Simulation summary

Task: estimate the r²SCAN+D3(BJ)-ATM result for monoclinic WMo3S7Te (space group No. 6).
Answer: calculated maximum bandgap in the neighbourhood of the Fermi energy 0.675 eV and calculated energy of the lowest unoccupied state relative to the highest occupied state 0.675 eV

As measured, AlSb (F-43m) has a band gap of 1.68 eV (27 K).
Q: What does LDA give for AlSb (space group P42/mnm)?
A: The calculated maximum bandgap in the neighbourhood of the Fermi energy is 0.700 eV and the calculated energy of the lowest unoccupied state relative to the highest occupied state is 0.700 eV.

Task: estimate the HSE06 result for monoclinic In5P3S3 (space group No. 6).
Answer: calculated maximum bandgap in the neighbourhood of the Fermi energy 1.719 eV and calculated energy of the lowest unoccupied state relative to the highest occupied state 1.719 eV

Q: What does DD-PBE0 give for V_H^0 (4-fold site) in tetragonal BaCa2Ti2H14 (space group No. 139) (supercell size: 38 atoms)?
A: The calculated maximum bandgap in the neighbourhood of the Fermi energy is 1.901 eV, the calculated energy of the lowest unoccupied state relative to the highest occupied state is 1.151 eV, the total magnetic moment per cell is 1 μ_B and the highest spin magnetic moment among all atomic sites is 0.238 μ_B.

Task: estimate the HSE06 result for Sn substituting for Pb (site 1 of 4) in Pb7Se2Te5 (space group P-1) (1 in 14).
Answer: calculated maximum bandgap in the neighbourhood of the Fermi energy 0.880 eV and calculated energy of the lowest unoccupied state relative to the highest occupied state 0.880 eV

When CdSnP2 (chalcopyrite, I-42d) is measured, the band gap is 1.16 eV (300 K, direct, undoped).
Q: What does HSE06 give for Co substituting for Sn in chalcopyrite CdSnP2 (space group I-42d) (1 in 8)?
A: The calculated maximum bandgap in the neighbourhood of the Fermi energy is 0.585 eV, the calculated energy of the lowest unoccupied state relative to the highest occupied state is 0.000 eV, the total magnetic moment per cell is 1 μ_B and the highest spin magnetic moment among all atomic sites is 1.690 μ_B.

Task: estimate the optB88-vdW result for rhombohedral MgHgZn3Te5 (space group No. 160).
Answer: calculated maximum bandgap in the neighbourhood of the Fermi energy 0.410 eV and calculated energy of the lowest unoccupied state relative to the highest occupied state 0.410 eV

Q: What does HSE06 give for Sb substituting for Zn (next to 4 Te) in Zn5SSe2Te2 (space group I-4m2) (1 in 15)?
A: The calculated maximum bandgap in the neighbourhood of the Fermi energy is 0.624 eV, the calculated energy of the lowest unoccupied state relative to the highest occupied state is 0.476 eV, the total magnetic moment per cell is 1 μ_B and the highest spin magnetic moment among all atomic sites is 0.361 μ_B.

Q: What does HSE06 give for a neutral Y vacancy in YLuSc2O6 (space group R3) (40-atom cell)?
A: The calculated maximum bandgap in the neighbourhood of the Fermi energy is 4.054 eV, the calculated energy of the lowest unoccupied state relative to the highest occupied state is 1.888 eV, the total magnetic moment per cell is 3 μ_B and the highest spin magnetic moment among all atomic sites is 0.735 μ_B.

Q: What does r2SCAN give for Se substituting for Te in MgY2Te4 (space group I41/amd) (1 in 16)?
A: The calculated maximum bandgap in the neighbourhood of the Fermi energy is 1.061 eV and the calculated energy of the lowest unoccupied state relative to the highest occupied state is 1.061 eV.

As measured, ZnP2 (P21/c) has a band gap of 1.6 eV (beta, monoclinic, exciton optical spectroscopy).
Task: estimate the revPBE0 result for monoclinic ZnP2.
Answer: calculated maximum bandgap in the neighbourhood of the Fermi energy 2.196 eV and calculated energy of the lowest unoccupied state relative to the highest occupied state 2.196 eV

Q: What does r2SCAN give for Li_Zn (next to 4 S) in rhombohedral Mg2Zn2S3Se (space group No. 160) (1-in-8 replacement) (remark: doubtful: the moment doesn't fit the electron count, so bands are partly filled on this k-mesh)?
A: The calculated maximum bandgap in the neighbourhood of the Fermi energy is 2.777 eV and the calculated energy of the lowest unoccupied state relative to the highest occupied state is 0.000 eV.